At the DFT (PBEsol) level, Rb2SnPbI6 [P4/mmm, no. 123] shows a mass per unit volume of 4.408 g/cm³, an average distance from each atom to its closest neighbor of 3.334 Å, a unit-cell edge length a of 8.739 Å, a lattice parameter c of 6.207 Å and a mean bond length between the Rb site and its 12 nearest neighbours of 4.376 Å.
According to r2SCAN+rVV10, LuRu [Pm-3m, no. 221] has a mass per unit volume of 12.79 g/cm³, an E_coh of 6.09 eV/atom and a DOS at the Fermi level of 0.78 per eV per atom.
At the r2SCAN meta-GGA level, Zr5Ir3 [P63/mcm, no. 193] shows a mass per unit volume of 11.10 g/cm³, a formation energy with respect to competing phases of 10 meV/atom, an E_coh of 7.04 eV/atom and a DOS at the Fermi level of 0.83 per eV per atom.
At the SevenNet-l3i5 (machine-learned potential) level, Li2PCl5 [I4/m, no. 87] shows a K_0 of 27 GPa.
At the PET-OMAD-S (machine-learned potential) level, ordered In0.5Al0.5N [I-42d, no. 122] (remark: without LO-TO splitting) shows a highest phonon wavenumber at q = 0 (without LO–TO splitting) of 687 1/cm.
At the r2SCAN meta-GGA level, CaMoN2 [P63/mmc] shows a mass per unit volume of 6.07 g/cm³, a formation energy with respect to competing phases of -103 meV/atom and an E_coh of 5.41 eV/atom.
At the DFT (PBEsol) level, AlB2P2As [I-4m2, no. 119] (remark: doubtful) shows an average high-frequency dielectric constant of 10.41, a mean κ_lat (T = 300 K) of 109.8 W/(m K), a lattice contribution to the thermal conductivity normal to the c axis at 300 K of 132.1 W/(m K), a Tr(κ_L)/3 at 300 K with zero isotopic mass variance of 111.8 W/(m K) and a direction-averaged n(0) of 3.227.
Measurements on Ga2S3 (Cc) find a = 11.117, b = 6.404, c = 7.03 Å (powder, X-ray diffraction, on the paper's own axes) and a density of 3.75 g/cm³. According to DFT (PBEsol), monoclinic Ga2S3 [Cc, no. 9] has a unit-cell edge length a of 11.10 Å, a length of lattice vector b of 6.380 Å, a lattice parameter c of 6.997 Å, a mass per unit volume of 3.686 g/cm³ and a lattice angle β of the conventional cell of 121.0 deg.
At the r2SCAN meta-GGA level, La2NiScO6 [P21/c, no. 14] (remark: the crystal is unstable) shows an energy cost of O2 loss of 1.64 eV per molecule.
At the r2SCAN meta-GGA level, U2TaC3 [P63/mmc, no. 194] shows an atomic volume of 13.4 A^3/atom.
At the r2SCAN meta-GGA level, TaVO5 [P4/nmm, no. 129] shows a ΔE_f of -2.81 eV/atom.
According to PBE+SOC, TiNbC2 [P4/mmm] (1 + 1 superlattice) has an electronic DOS in a window of about ±0.4 eV centered on the Fermi energy of 0.315 states/eV per atom.